- tetragonal Ga2 Mn1 V1 in P4/mmm: DFT (r2SCAN) reflectance (450 nm) 47 %, reflectance (550 nm) 52 %, reflectance (633 nm) 53 %, reflectance (650 nm) 54 %
- monoclinic N2 O5 Zr4 in C2/c: DFT (r2SCAN) volume 12.0 Å³ per atom
- L12 TiAl3 in Pm-3m, Bi substituting for Ti, 1 in 8: WC (remark: doubtful: it includes the strain energy of another functional's geometry) substitution energy 4.12 eV
- monoclinic Cu1 La1 Mg1 Se3 in P2<sub>1</sub>/m: HSE06 with spin–orbit coupling undoped Seebeck coefficient with scattering by density of states (900 K) -751 μV/K
- SiS2 in P42/nmc: MACE-MPA-0+D3(BJ) (machine-learned potential) volume 20.4 Å³ per atom; vs measured: SiS2 (I-42d): volume = 21.34 Å³/atom (diffraction)
- hexagonal Fe3 In1 in P6<sub>3</sub>/mmc: WC magnetic moment 1.70 μB per atom
- Ba3TiSn2O9 in P-3m1: DFT (r2SCAN) mean Bader charge (Ba) 1.58 e, mean Bader charge (Ti) 2.34 e, mean Bader charge (Sn) 2.57 e, mean Bader charge (O) -1.36 e
- orthorhombic In1 Pt2 Y1 in Amm2: DFT (r2SCAN) states at Fermi level with spin-orbit coupling 0.33 per eV per atom
- orthorhombic Ge1 Ho1 Ir1 in Pnma: DFT (r2SCAN) permittivity at 633 nm (ε1) 6.2, permittivity at 633 nm (ε2) 13
- tetragonal K4 Te4 Zr1 in P4<sub>2</sub>/nmc, at T = 300 K: r²SCAN+rVV10 lattice thermal conductivity 0.51 W/(m K), isotopically pure lattice thermal conductivity 0.51 W/(m K), lattice thermal conductivity in 100 nm grains 0.39 W/(m K), lattice thermal diffusivity 0.52 mm²/s, isochoric heat capacity 0.98 MJ/(m³ K), heat capacity weighted anharmonic linewidth percent of frequency 5.3
- rhombohedral Co3 Zr1 in R-3m: DFT (r2SCAN) magnetisation 0.80 T, spin polarisation at Fermi level -46 %
- tetragonal In2 Sb1 Te1 in P4/mmm: OFR2 volume 28.2 Å³ per atom
- orthorhombic Ho1 S3 Sc1 in Pnma: hybrid DFT (HSE06) (remark: 4f levels left out) computed least direct gap 2.96 eV
- glassy Te-Ge-Sb-S (26 at.% Ge, 13 at.% Sb and 6 at.% S, balance Te): r²SCAN+rVV10 (remark: a learned potential made the glass) density 5.442 g/cm³, Young's modulus 22.659 GPa, mean coordination 2.737, mean bond length 2.729 Å, formation energy 0.015 eV/atom
- orthorhombic Ag1 Au1 Ca2 Se2 Te4 Y2 in Amm2, with the lattice vectors of Sr<sub>2</sub>Y<sub>2</sub>AgAuSe<sub>2</sub>Te<sub>4</sub>: DFT-PBEsol lowest optical phonon at the zone centre (negative if imaginary) 18.72 cm⁻¹
- orthorhombic C1 Ti1 Zr1 in Imma, double counting: fixed, bands: r2scan, kelvin: 600: r²SCAN+DMFT at 600 K with a fixed double counting magnetic ions' share of the states at the poorer edge of the gap by DMFT, taken as 0 if there is no gap or a wide band sets it 0.00 %
- CrCuAl2 in P4/mmm: r²SCAN with spin–orbit coupling orbital moments (spins along c, Cu) 0.006 μB, orbital moments (spins along a, Cu) 0.006 μB
- Pd6Cu2B in Fm-3m, +1% biaxial strain in the (001) plane: DFT-PBEsol (remark: doubtful) energy relative to the unstrained cell 1.128 meV/atom
- orthorhombic Au4 Ca3 Ga4 in Immm: DFT (r2SCAN) colour CIELAB (L*) 80, colour CIELAB (a*) 1, colour CIELAB (b*) 5, colour CIELAB (C*) 5
- Hf2PtCu3 in P4mm: DFT (r2SCAN) resistivity times mean free path along worst axis 65.0 ×10⁻¹⁶ Ω m², spin polarisation of current -20 %
- rhombohedral Bi1 Ca4 O6 in R3, (2-1-13) surface plane: r²SCAN+rVV10 (remark: may be polar) surface energy 0.76 J/m²
- Cr2ZrSbO8 in Cmmm: r²SCAN+U reflectance (450 nm) 16 %, reflectance (550 nm) 13 %, reflectance (633 nm) 11 %, reflectance (650 nm) 11 %
- trigonal Li4 P2 S6 in P-3m1, Br at the S position, 6i site at (0.23, 0.77, 0.24): r²SCAN with HSE06 band edges unpaired electrons (charge +1) 0.00, unpaired electrons (charge 0) 1, unpaired electrons (charge -1) 0.00
- monoclinic Ac2 Li1 Mo1 O6 in P2<sub>1</sub>/c: r²SCAN+U energy above hull 0.0 meV/atom, density 8.28 g/cm³, formation energy with spin-orbit coupling -3.027 eV/atom
- HfCoIrAl in F-43m: DFT (r2SCAN) shear modulus 93.9 GPa, Young's modulus 243 GPa, Poisson ratio 0.30, density 12.8 g/cm³, hydrostatic bulk modulus 198 GPa, universal anisotropy index 0.31
- C17H15CdNO6 in C2/c, #15: hybrid DFT (HSE06) computed band gap 4.27 eV
- orthorhombic Co6 Fe1 Ti5 in Immm: DFT (r2SCAN) shear modulus 94.8 GPa, Young's modulus 239 GPa, Poisson ratio 0.26, density 6.90 g/cm³, hydrostatic bulk modulus 167 GPa, universal anisotropy index 0.04
- orthorhombic C<sub>2</sub>H<sub>3</sub>ClCuN in Pnma: r²SCAN+rVV10 nearest neighbours (C–H) 1.09 Å, nearest neighbours (C–N) 1.16 Å, nearest neighbours (Cu–N) 1.85 Å, nearest neighbours (Cu–Cl) 2.38 Å
- cubic In2 N1 Ni6 in Fm-3m, (111) surface plane, slab thickness = 17.3 Å: DFT-PBEsol density of states within about 0.2 eV of the Fermi level 0.727 states/eV per atom
- trigonal Cd1 F6 Mg1 Sn1 in P312: hybrid DFT (HSE06) computed least direct gap 4.67 eV, computed band gap with spin-orbit coupling 4.40 eV, computed least direct gap with spin-orbit coupling 4.65 eV
- orthorhombic B2 Ba1 Se4 in Cccm: r²SCAN+rVV10 shear modulus 19 GPa, Young's modulus 50 GPa
- monoclinic FeC<sub>6</sub>N<sub>6</sub>H<sub>4</sub> in P2<sub>1</sub>/c: r²SCAN+rVV10 energy above hull 376 meV/atom, cohesive energy 5.04 eV/atom, density 1.62 g/cm³